First-principles data

With DFT-r2SCAN, we obtain for BaMgCuAs2 in I-4m2 an incompressibility of 52 GPa.
With DFT-r2SCAN, we obtain for K3TlPd3O8 in C2/m a V_zz at the Tl nucleus of 43.7 ×10²¹ V/m² and a η of the EFG at Tl of 0.26.
Calculations on a N atom occupying an O lattice site (NO) in RbMoO3(IO3) in Pna21 (4a site (0.06, 0.52, 0.97), in equilibrium with the host's decomposition products) with r²SCAN with HSE06 band edges (remark: further charges may be stable) yield a defect formation energy of the +3 charge state for E_F at the valence band edge of 0.08 eV, a defect formation energy of the +2 charge state for E_F at the valence band edge of 2.17 eV, a defect formation energy of the +1 charge state for E_F at the valence band edge of 4.51 eV, a defect formation energy of the 0 charge state for E_F at the valence band edge of 5.92 eV and a defect formation energy of the -1 charge state for E_F at the valence band edge of 7.44 eV.
With GAM, we obtain for Ba2AlTe4 in P21/m a V/N of 40.2 Å3/atom.
With r²SCAN+rVV10, we obtain for LaZnSb in P3m1 a reflectivity (450 nm) of 41 %, a reflectivity (550 nm) of 43 %, a reflectivity (633 nm) of 48 % and a reflectivity (650 nm) of 49 %.
With r²SCAN+rVV10, we obtain for Ti3S2Se4 in P-3m1 (keeping the Ge3S2Se4 lattice) an average DOS within approximately ±0.2 eV of the Fermi level of 0.231 states/eV per atom.
With DFT-PBEsol, we obtain for InGa3P2Sb2 in R3m a min. optical phonon freq. at Γ (imag. as negative) of 27.62 1/cm.
With r²SCAN+rVV10, we obtain for C16H10I2O2 in C2/c a ⟨q_Bader⟩(C) of 0.07 e, a ⟨q_Bader⟩(H) of 0.07 e, a ⟨q_Bader⟩(O) of -1.17 e and a ⟨q_Bader⟩(I) of 0.21 e.
Calculations on Sc12Co6Sb in Im-3 with DFT-r2SCAN yield a plasma energy ħω_p of 1.48 eV, an rms electron group velocity at E_F of 1.82 ×10⁵ m/s, an electrical resistivity times electron MFP of 45.0 ×10⁻¹⁶ Ω m² and a current spin polarization of 64 %.
Calculations on Y6BiAs2P3 in C2/m with DFT-r2SCAN yield a formation energy from the elements of -1.69 eV/atom.
With r²SCAN+rVV10, we obtain for C5H8Cl8N6O4P6 in P-1 a per-atom electron population of the occupied O(2p) states of 4.6, a band center ε_2p − E_VBM of occupied O states of -3.99 eV, a per-atom electron population of the occupied N(2p) states of 4.3, a band center ε_2p − E_VBM of occupied N states of -2.63 eV, a per-atom electron population of the occupied Cl(3p) states of 5.2 and a band center ε_3p − E_VBM of occupied Cl states of -2.64 eV.
With DFT-r2SCAN, we obtain for SrNiIrSn2 in I-4m2 a ⟨q_Bader⟩(Sr) of 1.41 e, a ⟨q_Bader⟩(Ni) of -0.23 e, a ⟨q_Bader⟩(Ir) of -1.18 e and a ⟨q_Bader⟩(Sn) of 0.00 e.
With DFT-r2SCAN, we obtain for the Zr-vacancy pair (ZrHf–VHf) in o-HfO2 in Pca21 (remark: Zr_Hf–v_Hf(0) has rearranged away from the named sites; the host may rearrange around Zr_Hf–v_Hf(0); the host may rearrange around Zr_Hf–v_Hf(-1); Zr_Hf–v_Hf can rearrange into a lower defect) a (0/−1) thermodynamic transition level above the valence band edge of 0.71 eV.
With AFQMC on the volume (with the RPA's size correction), we obtain for Zr3GeO8 in I-42m an AFQMC bulk modulus of 221 GPa, an AFQMC equilibrium volume of 10.84 Å3/atom and a relative change in cell volume on going from DFT to auxiliary-field QMC of -1.5 %. In the lab, it shows a volume of 10.91 Å³/atom (diffraction).
With DFT-HSE06, we obtain for Cs2LiH3 in Cmcm a computed smallest direct gap of 4.07 eV and a computed electronic band gap E_g with SOC included of 4.02 eV.
Calculations on Ba3Al10GeO20 in C2/m with DFT-r2SCAN yield a Raman shift of the strongest line of 650 1/cm, a percentage share of the strongest Raman line in the spectrum's area of 14, an absolute Raman scattering efficiency of the strongest line of 9.2 ×10⁻⁹ per cm per sr, a Raman scattering efficiency integrated over the whole spectrum of 67 ×10⁻⁹ per cm per sr and an average electronic dielectric constant of 3.01.
With DFT-HSE06, we obtain for K2MgRh2O6 in R-3 a computed smallest direct gap of 1.28 eV.
With DFT-HSE06, we obtain for C15H12N2O4S in P-1 a computed electronic band gap of 2.38 eV.
With r²SCAN+D3(BJ)-ATM, we obtain for orthorhombic LaYO3 a computed E_g^dir of 5.006 eV.
Calculations on UOCl4 in I4/m with r²SCAN+rVV10 yield a Pugh's ratio B/G of 1.66, a P-wave velocity V_P of 3.06 km s⁻¹, a transverse speed of sound of 1.77 km s⁻¹, a Debye velocity of 1.96 km s⁻¹, a T_D of 197 K and a glass limit of κ_lat of 0.42 W/mK.
Calculations on MgTi2TaN4 in P4/mmm with DFT-r2SCAN yield a shear modulus G of 204 GPa and a Young's modulus (Y) of 495 GPa.
Calculations on Co3PtN in P-4m2 with DFT (LDA) (remark: not the ground state) yield a magnetic moment of 0.00 μB per atom.
Calculations on BaAgZnIn2 in Imm2 with DFT-r2SCAN yield a Ba 5d PDOS at E_F (states/eV/Ba atom) of 1.03, an Ag 4d PDOS at E_F (states/eV/Ag atom) of 0.052, a Zn 3d PDOS at E_F (states/eV/Zn atom) of 0.009, an In 5s PDOS at E_F (states/eV/In atom) of 0.052 and an In 5p PDOS at E_F (states/eV/In atom) of 0.62.
Calculations on InAsTe3 in P21/m with r²SCAN+rVV10 yield a magnetic moment of 0.00 μB per atom.
Calculations on FeCo3Au3 in Cm (uniaxially strained by -3% along [100]) with DFT-HSE06 yield an average DOS within approximately ±0.2 eV of the Fermi level of 0.315 states/eV per atom, a DOS spin polarization near E_F of -24.32 % and a maximum local spin moment of 3.335 μB.
Calculations on CaLaPd2Pt6B2 in P6/mmm with DFT-r2SCAN yield a per-atom electron population of the occupied Pt(5d) states of 8.9, a mean energy of the filled platinum 5d states measured from the Fermi level of -3.72 eV, a per-atom electron population of the occupied B(2p) states of 2.5 and a mean energy of the filled boron 2p states measured from the Fermi level of -5.43 eV.
With r²SCAN+rVV10, we obtain for delafossite AgAlO2 in R-3m (at 12 GPa) a V/N of 10.3 Å3/atom. In experiments on AgAlO2 (P63/mmc) at ambient pressure, the volume is 11.09 Å³/atom (diffraction).
With HSE06+D3(BJ), we obtain for C34H20F4O2 in P-1 (at 3 GPa) a V/N of 8.6 Å3/atom. Experiment gives C34H20F4O2 (P-1) at ambient pressure a volume of 10.09 Å³/atom (93 K, diffraction).
With r²SCAN + spin-orbit coupling, we obtain for CB electrons in BaSnO2 in P21/c a Seebeck coefficient S at T = 900 K and doping concentration 1e+18 cm⁻³ of -634 μV K⁻¹, a Seebeck coefficient S at T = 900 K and doping concentration 1e+19 cm⁻³ of -436 μV K⁻¹, a Seebeck coefficient S at T = 900 K and doping concentration 1e+20 cm⁻³ of -246 μV K⁻¹ and a Seebeck coefficient S at T = 900 K and doping concentration 1e+21 cm⁻³ of -87 μV K⁻¹.
Calculations on La3Pt4In7 in C2/m with DFT-r2SCAN yield a DOS(E_F) (with SOC) of 0.49 per eV per atom.
With r²SCAN + spin-orbit coupling, we obtain for hole transport in CN in Pnnm a Seebeck coefficient S at T = 300 K and doping concentration 1e+18 cm⁻³ of 448 μV K⁻¹, a Seebeck coefficient S at T = 300 K and doping concentration 1e+19 cm⁻³ of 255 μV K⁻¹, a Seebeck coefficient S at T = 300 K and doping concentration 1e+20 cm⁻³ of 92 μV K⁻¹ and a Seebeck coefficient S at T = 300 K and doping concentration 1e+21 cm⁻³ of 21 μV K⁻¹.
With DFT-r2SCAN, we obtain for YAgSn2S4 in P2/m a lattice parameter a of 6.847 angstrom, a b lattice parameter of 4.020 angstrom, a cell length c of 7.112 angstrom, a theoretical density of 5.051 g cm⁻³, an average nearest-neighbor distance ⟨d_NN⟩ of 2.802 angstrom and an angle between the a and c axes of the conventional cell of 109.2 deg.